DFT results

PtPd5 (space group Cmmm) | r²SCAN | atomic volume 15 A^3/atom
CuBe (space group Pm-3m) | r²SCAN | atomic volume 10 A^3/atom; vs lab value: volume 9.82 Å³/atom (diffraction)
CdTiRuIr (space group Imm2) | MACE-MPA-0 (machine-learned potential) | atomic volume 16 A^3/atom
B19 VPt, -0.8% uniaxial strain along [010] | HSE06 | atomic volume 14 A^3/atom; vs lab value: unstrained VPt (P4/mmm): volume 14.08 Å³/atom (diffraction)
SnB2Se4 (space group I422) | PBEsol | atomic volume 21 A^3/atom
In5AlAs2Sb4 (space group P3m1), -1% biaxial strain in the (0001) plane | r²SCAN | atomic volume 31 A^3/atom
NiPt3Ag5 (space group Imm2) | r²SCAN | atomic volume 16 A^3/atom
kesterite-type Cu2ZnSnS4, -3% uniaxial strain along [001] | r²SCAN | atomic volume 20 A^3/atom; vs lab value: unstrained Cu2ZnSnS4 (I-4): volume 20.02 Å³/atom (293 K, diffraction)
BaCaGa3 (space group Cmcm) | r²SCAN | atomic volume 28 A^3/atom
BaOCl (space group C2/m) | MACE-MPA-0+D3(BJ) (machine-learned potential) | atomic volume 24 A^3/atom
RbGdO2 (space group R-3m) | r²SCAN | atomic volume 18 A^3/atom; vs lab value: volume 17.79 Å³/atom (diffraction)
Mn2Zr2CSi2 (space group I4/mmm) | PET-OMat-S (machine-learned potential) | atomic volume 14 A^3/atom